First-principles data

According to DFT (LDA), tetragonal Sr<sub>2</sub>PbRuO<sub>6</sub> [P4/mmm] has a computed E<sub>gap</sub> of 0.0 eV.

At the DFT-HSE06 level, 6H-SiC [P6<sub>3</sub>mc] shows a computed minimum direct band gap of 4.12 eV. In the lab, SiC (3C, F-43m) shows a smallest direct gap of 6.0 eV (298 K).

At the r2SCAN+rVV10 level, tetragonal RuAl<sub>2</sub> [I4/mmm] shows a volumetric mass density of 6.29 g cm⁻³, an E<sub>coh</sub> of 5.46 eV atom⁻¹ and a D(E<sub>F</sub>) of 0.034 per eV per atom. In experiments on RuAl2 (Fddd), the density is 6.206 g/cm³ (X-ray).

At the DFT (LDA) level, rhombohedral AlCu [R-3m] shows a product of resistivity and electron mean free path in the ab plane of 6.488 10⁻¹⁶ Ω m² and a product of resistivity and electron mean free path along the c direction of 9.917 10⁻¹⁶ Ω m².

According to GW (G0W0@PBE), trigonal CaMg<sub>2</sub>As<sub>2</sub> [P-3m1] (3 GPa) has a computed E<sub>gap</sub> of 1.9 eV.

At the DFT-r2SCAN level, tetragonal K<sub>2</sub>MgH<sub>4</sub> [I4/mmm] shows a volumetric mass density of 1.63 g cm⁻³, an energy relative to competing phases of -12 meV/atom and an E<sub>coh</sub> of 2.17 eV atom⁻¹.

According to DFT-r2SCAN, orthorhombic Mg<sub>5</sub>Ga<sub>3</sub> [Pnma] has a mean imaginary relative permittivity ε″ due to interband transitions in the 800–2500 nm range of 76.5, an average C<sub>abs</sub>/V of a small sphere in water (λ = 700–1350 nm) of 1.9 μm² per μm³ and an average C<sub>abs</sub>/V of a small sphere in water (λ = 400–700 nm) of 6.8 μm² per μm³.

According to r2SCAN+rVV10, tetragonal Ca<sub>5</sub>Sn<sub>3</sub>H [I4/mcm] has a magnetization M of 0.1 μ_B/atom.

At the r2SCAN+rVV10 level, monoclinic NiSnO<sub>2</sub>(OH)<sub>2</sub> [P2<sub>1</sub>/c] shows a volumetric mass density of 5.84 g cm⁻³ and an E<sub>coh</sub> of 4.52 eV atom⁻¹.

According to MEAM (force field), α-Zr [P63/mmc] (+2.4% uniaxial strain along [11-20], other dimensions held) has an E<sub>strain</sub> of 5.953 meV/atom and a uniaxial stress σ (positive in tension) of 3.335 GPa.

According to DFT-r2SCAN, rhombohedral Ir<sub>6</sub>PtB<sub>3</sub> [R3m] has an atomic volume of 12 Å^3/atom.

At the DFT-HSE06 level, cubic Hg<sub>3</sub>Te<sub>2</sub>Br<sub>2</sub> [I2<sub>1</sub>3] shows a computed E<sub>gap</sub> of 2.5 eV. In the lab, it shows a band gap of 2.7 eV (cubic).

According to DFT-r2SCAN, tetragonal ReMn<sub>7</sub>N<sub>2</sub> [P4/mmm] has a volumetric mass density of 8.21 g cm⁻³, an energy relative to competing phases of 63 meV/atom, an E<sub>coh</sub> of 4.21 eV atom⁻¹ and a D(E<sub>F</sub>) of 0.43 per eV per atom.

At the DFT-r2SCAN level, tetragonal CsLaMo<sub>2</sub>O<sub>8</sub> [P4/nnc] shows a highest zone-centre vibrational wavenumber excluding the longitudinal-optical (LO) shift of 940 cm^-1, a Raman scattering efficiency of the strongest peak in the 120–400 cm⁻¹ range of 118.7 10⁻⁹ per cm and steradian, a total Raman scattering efficiency in the 120–400 cm⁻¹ range (excluding LO modes) of 423.4 10⁻⁹ per cm and steradian and an area of the most intense Raman band in the 120–400 cm⁻¹ range as a percentage of the full-spectrum area of 13 %.

At the PW91 level, cubic perovskite KMgF<sub>3</sub> (9 GPa) shows a computed E<sub>gap</sub> of 8.1 eV.

At the DFT-PBEsol level, trigonal PdAuSiSb [P3m1] shows an atomic volume of 19 Å^3/atom.

According to DFT (LDA), zincblende ZnSe has an atomic volume of 22 Å^3/atom. In the lab, it shows a volume of 22.76 Å³/atom (diffraction).

According to DFT-HSE06, trigonal GeSiHI [P3m1] has a computed E<sub>gap</sub> of 1.6 eV.

According to DFT-r2SCAN, orthorhombic Ti<sub>4</sub>MoSi<sub>2</sub>B [Fmmm] has an atomic volume of 14 Å^3/atom.

According to DFT-r2SCAN, tetragonal Li<sub>3</sub>TcO<sub>5</sub> [P4/nmm] has a volumetric mass density of 3.31 g cm⁻³ and an E<sub>coh</sub> of 4.68 eV atom⁻¹.

At the PET-OMAD-S (machine-learned potential) level, tetragonal ZrH<sub>2</sub> shows an atomic volume of 9 Å^3/atom. In experiments on it, the volume is 9.25 Å³/atom (diffraction).

At the DFT-r2SCAN level, rhombohedral Mo<sub>2</sub>CH [R-3m] shows a volumetric mass density of 8.99 g cm⁻³, an energy relative to competing phases of 38 meV/atom, an E<sub>coh</sub> of 5.42 eV atom⁻¹ and a D(E<sub>F</sub>) of 0.44 per eV per atom.

At the DFT-r2SCAN level, tetragonal In<sub>2</sub>AlN<sub>3</sub> [I-4m2] shows a computed E<sub>gap</sub> of 0.9 eV.

At the DFT-PBE level, ScGaN2 [P3m1] (+2% biaxial strain in the (0001) plane) shows an atomic volume of 14 Å^3/atom.